First-principles data

When Ba₂BrO₃Sc (#129) is calculated with r²SCAN, the K/μ is 1.54, the longitudinal acoustic velocity is 4.33 km/s, the transverse sound velocity is 2.55 km/s, the mean sound speed is 2.83 km/s, the θ_Debye is 312 K and the minimum lattice thermal conductivity is 0.72 W m⁻¹ K⁻¹. When AlO₈RuSr₄ (#65) is calculated with r²SCAN, the K/μ is 1.71, the longitudinal acoustic velocity is 6.62 km/s, the transverse sound velocity is 3.79 km/s, the mean sound speed is 4.21 km/s, the θ_Debye is 531 K and the minimum lattice thermal conductivity is 1.4 W m⁻¹ K⁻¹. When Ba₃CoO₉Ru₂ (#164) is calculated with r2SCAN+U, the K/μ is 1.93, the longitudinal acoustic velocity is 6.03 km/s, the transverse sound velocity is 3.34 km/s, the mean sound speed is 3.72 km/s, the θ_Debye is 470 K and the minimum lattice thermal conductivity is 1.3 W m⁻¹ K⁻¹. We ran r²SCAN on Cd₄GeS₆ (#9) and found that its K/μ is 2.13, its longitudinal acoustic velocity is 3.80 km/s, its transverse sound velocity is 2.04 km/s, its mean sound speed is 2.28 km/s, its θ_Debye is 236 K and its minimum lattice thermal conductivity is 0.53 W m⁻¹ K⁻¹. When CuAu-type CuInTe₂ is calculated with r2SCAN+rVV10, the K/μ is 2.45, the longitudinal acoustic velocity is 3.66 km/s, the transverse sound velocity is 1.88 km/s, the mean sound speed is 2.11 km/s, the θ_Debye is 202 K and the minimum lattice thermal conductivity is 0.43 W m⁻¹ K⁻¹. Experiment gives CuInTe2 (I-42d) a longitudinal speed of sound of 3.52 km/s (at room temperature, by ultrasonic pulse-echo, on a polycrystal), a transverse speed of sound of 1.85 km/s (at room temperature, by ultrasonic pulse-echo, on a polycrystal) and a mean speed of sound of 2.072 km/s (polycrystal, 295 K, Debye average of ultrasonic pulse-echo speeds). Experiment gives CuInTe2 (chalcopyrite, I-42d) a Debye temperature of 195 K. We ran r²SCAN on BaGe₄LaNi₂ (#38) (remark: metallic, and in good metals electrons carry most of the heat) and found that its K/μ is 1.75, its longitudinal acoustic velocity is 4.56 km/s, its transverse sound velocity is 2.60 km/s, its mean sound speed is 2.89 km/s, its θ_Debye is 315 K and its minimum lattice thermal conductivity is 0.73 W m⁻¹ K⁻¹. We ran r²SCAN on FeMn₃Pt₁₂ (#123) (remark: metallic, and in good metals electrons carry most of the heat) and found that its K/μ is 2.50, its longitudinal acoustic velocity is 4.47 km/s, its transverse sound velocity is 2.28 km/s, its mean sound speed is 2.56 km/s, its θ_Debye is 309 K and its minimum lattice thermal conductivity is 0.83 W m⁻¹ K⁻¹. We ran r²SCAN on NbNi₂ScSn₂ (#160) and found that its K/μ is 1.66, its longitudinal acoustic velocity is 5.57 km/s, its transverse sound velocity is 3.22 km/s, its mean sound speed is 3.58 km/s, its θ_Debye is 404 K and its minimum lattice thermal conductivity is 0.97 W m⁻¹ K⁻¹. When CuGaRuZn (#47) is calculated with r²SCAN (remark: metallic, and in good metals electrons carry most of the heat), the K/μ is 2.52, the longitudinal acoustic velocity is 5.34 km/s, the transverse sound velocity is 2.72 km/s, the mean sound speed is 3.05 km/s, the θ_Debye is 386 K and the minimum lattice thermal conductivity is 1.1 W m⁻¹ K⁻¹. We ran r²SCAN on La₁₀S₁₉ (#86) and found that its K/μ is 1.89, its longitudinal acoustic velocity is 5.17 km/s, its transverse sound velocity is 2.88 km/s, its mean sound speed is 3.20 km/s, its θ_Debye is 332 K and its minimum lattice thermal conductivity is 0.74 W m⁻¹ K⁻¹. When O₈PtS₂ (#12) is calculated with r2SCAN+rVV10, the K/μ is 1.95, the longitudinal acoustic velocity is 2.91 km/s, the transverse sound velocity is 1.60 km/s, the mean sound speed is 1.79 km/s, the θ_Debye is 227 K and the minimum lattice thermal conductivity is 0.62 W m⁻¹ K⁻¹. When B₂IrO₆Rh (#148) is calculated with r²SCAN, the K/μ is 2.08, the longitudinal acoustic velocity is 7.19 km/s, the transverse sound velocity is 3.89 km/s, the mean sound speed is 4.34 km/s, the θ_Debye is 619 K and the minimum lattice thermal conductivity is 1.9 W m⁻¹ K⁻¹. When Co4InSe8 (F-43m) is calculated with r²SCAN (remark: metallic, and in good metals electrons carry most of the heat), the K/μ is 5.58, the longitudinal acoustic velocity is 3.71 km/s, the transverse sound velocity is 1.41 km/s, the mean sound speed is 1.60 km/s, the θ_Debye is 174 K and the minimum lattice thermal conductivity is 0.48 W m⁻¹ K⁻¹. When Rh7In (Fm-3m) is calculated with r²SCAN (remark: metallic, and in good metals electrons carry most of the heat), the K/μ is 1.97, the longitudinal acoustic velocity is 5.87 km/s, the transverse sound velocity is 3.23 km/s, the mean sound speed is 3.60 km/s, the θ_Debye is 441 K and the minimum lattice thermal conductivity is 1.2 W m⁻¹ K⁻¹. We ran r2SCAN+rVV10 on In₂Se₃ (#167) and found that its K/μ is 3.47, its longitudinal acoustic velocity is 3.97 km/s, its transverse sound velocity is 1.81 km/s, its mean sound speed is 2.04 km/s, its θ_Debye is 206 K and its minimum lattice thermal conductivity is 0.49 W m⁻¹ K⁻¹. We ran r2SCAN+U on orthorhombic Cr2Mo3O12 (Pbcn) and found that its K/μ is 1.25, its longitudinal acoustic velocity is 4.97 km/s, its transverse sound velocity is 3.10 km/s, its mean sound speed is 3.41 km/s, its θ_Debye is 403 K and its minimum lattice thermal conductivity is 0.98 W m⁻¹ K⁻¹. When NiScZn₂ (#63) is calculated with r²SCAN (remark: metallic, and in good metals electrons carry most of the heat), the K/μ is 3.40, the longitudinal acoustic velocity is 4.84 km/s, the transverse sound velocity is 2.22 km/s, the mean sound speed is 2.51 km/s, the θ_Debye is 302 K and the minimum lattice thermal conductivity is 0.85 W m⁻¹ K⁻¹. When B₂CaHfO₆ (#148) is calculated with r²SCAN, the K/μ is 2.03, the longitudinal acoustic velocity is 6.46 km/s, the transverse sound velocity is 3.52 km/s, the mean sound speed is 3.93 km/s, the θ_Debye is 522 K and the minimum lattice thermal conductivity is 1.5 W m⁻¹ K⁻¹. When Ba₈Pt₃Si₄₃ (#155) is calculated with r²SCAN (remark: metallic, and in good metals electrons carry most of the heat), the K/μ is 1.45, the longitudinal acoustic velocity is 6.17 km/s, the transverse sound velocity is 3.69 km/s, the mean sound speed is 4.09 km/s, the θ_Debye is 443 K and the minimum lattice thermal conductivity is 1.0 W m⁻¹ K⁻¹. We ran r2SCAN+rVV10 on AgGaTe₃Zn (#8) and found that its K/μ is 2.56, its longitudinal acoustic velocity is 3.59 km/s, its transverse sound velocity is 1.82 km/s, its mean sound speed is 2.04 km/s, its θ_Debye is 196 K and its minimum lattice thermal conductivity is 0.42 W m⁻¹ K⁻¹. When CoCrCu₂O₄ (#164) is calculated with r2SCAN+U, the K/μ is 2.65, the longitudinal acoustic velocity is 6.73 km/s, the transverse sound velocity is 3.37 km/s, the mean sound speed is 3.78 km/s, the θ_Debye is 517 K and the minimum lattice thermal conductivity is 1.6 W m⁻¹ K⁻¹. We ran r²SCAN on O₆RhSbSr₂ (#14) and found that its K/μ is 2.24, its longitudinal acoustic velocity is 6.36 km/s, its transverse sound velocity is 3.36 km/s, its mean sound speed is 3.76 km/s, its θ_Debye is 481 K and its minimum lattice thermal conductivity is 1.3 W m⁻¹ K⁻¹. When Ag₂Mg₃Ni (#123) is calculated with r²SCAN (remark: metallic, and in good metals electrons carry most of the heat), the K/μ is 2.21, the longitudinal acoustic velocity is 4.61 km/s, the transverse sound velocity is 2.45 km/s, the mean sound speed is 2.74 km/s, the θ_Debye is 319 K and the minimum lattice thermal conductivity is 0.81 W m⁻¹ K⁻¹. We ran r²SCAN on AuCaPSr (#216) and found that its K/μ is 1.99, its longitudinal acoustic velocity is 3.86 km/s, its transverse sound velocity is 2.12 km/s, its mean sound speed is 2.36 km/s, its θ_Debye is 242 K and its minimum lattice thermal conductivity is 0.53 W m⁻¹ K⁻¹. We ran r²SCAN on PtSSi (#198) and found that its K/μ is 1.72, its longitudinal acoustic velocity is 5.71 km/s, its transverse sound velocity is 3.27 km/s, its mean sound speed is 3.63 km/s, its θ_Debye is 426 K and its minimum lattice thermal conductivity is 1.1 W m⁻¹ K⁻¹. When La2Au4InGa3 (P-4m2) is calculated with r²SCAN (remark: metallic, and in good metals electrons carry most of the heat), the K/μ is 3.28, the longitudinal acoustic velocity is 3.57 km/s, the transverse sound velocity is 1.66 km/s, the mean sound speed is 1.87 km/s, the θ_Debye is 200 K and the minimum lattice thermal conductivity is 0.49 W m⁻¹ K⁻¹. When BiCa₂Ge₂ (#127) is calculated with r2SCAN+rVV10 (remark: metallic, and in good metals electrons carry most of the heat), the K/μ is 1.79, the longitudinal acoustic velocity is 4.02 km/s, the transverse sound velocity is 2.28 km/s, the mean sound speed is 2.53 km/s, the θ_Debye is 256 K and the minimum lattice thermal conductivity is 0.55 W m⁻¹ K⁻¹. When GaNi₂RuSc₄ (#166) is calculated with r²SCAN (remark: metallic, and in good metals electrons carry most of the heat), the K/μ is 2.13, the longitudinal acoustic velocity is 5.59 km/s, the transverse sound velocity is 3.01 km/s, the mean sound speed is 3.36 km/s, the θ_Debye is 391 K and the minimum lattice thermal conductivity is 0.99 W m⁻¹ K⁻¹. We ran r²SCAN on Bi₂CrTi₄ (#140) (remark: metallic, and in good metals electrons carry most of the heat) and found that its K/μ is 1.47, its longitudinal acoustic velocity is 4.20 km/s, its transverse sound velocity is 2.51 km/s, its mean sound speed is 2.77 km/s, its θ_Debye is 303 K and its minimum lattice thermal conductivity is 0.69 W m⁻¹ K⁻¹. We ran r²SCAN on CGe₂Mn₂Sc₂ (#139) (remark: metallic, and in good metals electrons carry most of the heat) and found that its K/μ is 1.45, its longitudinal acoustic velocity is 5.88 km/s, its transverse sound velocity is 3.53 km/s, its mean sound speed is 3.90 km/s, its θ_Debye is 464 K and its minimum lattice thermal conductivity is 1.1 W m⁻¹ K⁻¹. When AgCu₇ (#12) is calculated with r²SCAN (remark: metallic, and in good metals electrons carry most of the heat), the K/μ is 2.94, the longitudinal acoustic velocity is 4.85 km/s, the transverse sound velocity is 2.34 km/s, the mean sound speed is 2.64 km/s, the θ_Debye is 341 K and the minimum lattice thermal conductivity is 1.0 W m⁻¹ K⁻¹. When LaGdO3 (Pnma) is calculated with r²SCAN, the K/μ is 2.38, the longitudinal acoustic velocity is 5.45 km/s, the transverse sound velocity is 2.83 km/s, the mean sound speed is 3.17 km/s, the θ_Debye is 376 K and the minimum lattice thermal conductivity is 0.98 W m⁻¹ K⁻¹.